DFT results

Formula & Space group & Case & experiment & Theory & Computed energy band gap [eV] \\
\hline
KLaS2 & R-3m & -1.5% uniaxial strain along [1-100] & KLaS2 (R-3m): band gap 3.82 eV (doped, band edge in photoluminescence excitation) & HSE06 & 3.46 \\
thortveitite-type indium germanate & - & - & band gap 4.43 eV & HSE06 & 3.86 \\
Ge1 Na2 S4 Sr1 & R3c, no. 161 & on the r2SCAN structure & band gap 3.8 eV (powder, optical absorption edge) & DD-r²SCANH with spin-orbit coupling & 4.77 \\
B1 S5 Y6 & C2/m, no. 12 & (100) face, 9.4 Å film & - & HSE06 & 0.00 \\
Bi3 P1 S3 & P2$_1$/m, no. 11 & (010) face, 10.2 Å film & - & N12-SX & 0.48 \\
In1 Te3 Y1 Zn1 & Pnma, no. 62 & - & - & HSE06 & 1.49 \\
chlorine monofluoride & I4mm, no. 107 & - & - & HSE06 & 4.02 \\
Au4 Ge1 Sn3 Sr2 & P$\bar{4}$m2, no. 115 & - & - & HSE06 & 0.00 \\